DFT results

[r²SCAN] HfTi2N3 (space group P-3m1): DOS near E_F (about ±0.2 eV) = 0.360 states/eV per atom
[r²SCAN] B1 rubidium chloride: crystal density = 2.780 g/cm³, nearest-neighbor distance averaged over all atoms = 3.305 angstrom, a = 6.611 angstrom, ⟨d⟩ from the Rb site to its 6 NNs = 3.305 angstrom; vs measured: density 2.76 g/cm³ (NaCl type), a = 6.58 Å (rock-salt, 298 K)
[GGA-PBE] YZrBi (space group I4/mmm, #139): formation enthalpy = -0.6 eV/atom
[GGA-PBE] Ti2Co4SnSi (space group R-3m): V/N = 13 Å^3/atom
[a calculation of effective masses (r²SCAN on HSE06's structure, without spin-orbit coupling)] NaNbO2 (space group P-6m2, #187): lightest principal electron mass = 0.91 mₑ, effective electron mass m_n* in the direction of largest mass = 1.55 mₑ, electron DOS mass = 3.93 mₑ, energy of the next band above the CBM at the same k-point, relative to the CBM = 0.42 eV, minimum energy separation to the next conduction band for states near the CBM = 0.18 eV, mean hole effective mass m_h* = 0.73 mₑ
[r²SCAN] YCrP (space group P4/nmm, #129): crystal density = 5.22 g/cm³, cohesive energy = 4.65 eV/atom, total density of states (TDOS) at E_F = 0.439 per eV per atom
[GGA-PBE] YAgOSe (space group R3m, #160) (remark: doubtful: it includes the strain energy of another functional's geometry): formation enthalpy = -1.6 eV/atom
[r²SCAN] La2LuSi2 (space group P4/mbm, #127): magnetization M = 0.0 Bohr magnetons per atom
[GGA-PBEsol] LiZn3 (space group P63/mmc, #194): formation enthalpy = -0.2 eV/atom
[r²SCAN+rVV10] BiSiTe3 (space group R-3, #148): magnetization M = 0.0 Bohr magnetons per atom
[HSE] full-Heusler Ba2AuSb: theoretical minimum direct band gap = 1.34 eV, theoretical SOC-corrected band gap = 0.90 eV
[GFN1-xTB (tight binding)] rock-salt TiC (space group Fm-3m): V/N = 10 Å^3/atom; vs measured: volume 10.13 Å³/atom (diffraction)